Experimental results

Q: What unit cell volume has been measured for BaAlF5 (P21, 28 atoms per cell, diffraction)?
A: 377 Å³.

Task: give the experimental result for PuAs (NaCl type, Fm-3m, 8 atoms per cell).
Answer: unit cell volume 201 Å³